Computed values

ReW2Ni12 [I4/m] was studied in r2SCAN+rVV10, where its cell volume per atom equals 11.2 Å³ per atom.

Ba3Ho4O9 [R32] was studied in DFT-r2SCAN (remark: signs depend on the cell's orientation), where its piezoelectric polarisation per unit strain, e11 equals -0.05 C m⁻² and its piezoelectric polarisation per unit strain, e14 equals 0.18 C m⁻².

Within DFT (LDA), BaSrYSbO6 [I-4, no. 82] is found to have a calculated minimum direct energy gap of 3.918 eV.

Within a hybrid's calculation of manganese's light (HSE06 ΔSCF on r2SCAN+U's structure, scaled to measurement), SrTa4O11 [P6322] is found to have a photon energy of Mn(II) emission of 2.38 eV.

Within DFT-r2SCAN, ScMgSn4 [I4/mcm] is found to have a scandium electric field gradient (V_zz) of -1.88 ×10²¹ V/m², a scandium electric field gradient (EFG) asymmetry parameter of 0.00, an abs(C_Q) for Sc of 10.0 MHz, a highest zero-field quadrupole resonance frequency of the Sc nuclei of 2.15 MHz, a magnesium electric field gradient (V_zz) of -0.43 ×10²¹ V/m² and a magnesium electric field gradient (EFG) asymmetry parameter of 0.00.

Within r2SCAN+rVV10, amorphous In–Al–Zn–O (32.5 at.% In, 5.3 at.% Al, 2.8 at.% Zn and 59.4 at.% O) (remark: a learned potential made the glass) is found to have an average Born dynamical charge of aluminum of 2.82 e, an average Born dynamical charge of indium of 3.25 e, an average Born dynamical charge of oxygen of -2.13 e and an average Born dynamical charge of zinc of 2.18 e.

Within DFT-HSE06, RbAg2TeBr8 [P-1] is found to have a calculated energy gap of 0.33 eV.

DyNiIn2 [Cmcm] was studied in DFT-r2SCAN, where its C44 equals 56.8 GPa, its C55 equals 83.3 GPa and its C66 equals 37.8 GPa.

Within DFT-r2SCAN, HfTa2Ga4 (112) [I4/mmm, no. 139] is found to have an electron work function of 4.37 eV.

AuGaS2 [Fdd2, no. 43] was studied in DFT-HSE06, where its calculated minimum direct band gap equals 2.99 eV, its calculated band gap with SOC equals 2.52 eV and its calculated E_g^dir (with SOC) equals 2.97 eV.

Lu8CoGe3O20 [P1, no. 1] was studied in DFT-r2SCAN, where its cell volume per atom equals 13.4 Å³ per atom.

Within DFT-r2SCAN, Hf5Fe6Al [Immm, no. 71] is found to have an aluminum electric field gradient (V_zz) of -0.18 ×10²¹ V/m², an aluminum electric field gradient (EFG) asymmetry parameter of 0.79, an abs(C_Q) for Al of 0.637 MHz and a highest zero-field quadrupole resonance frequency of the Al nuclei of 0.174 MHz.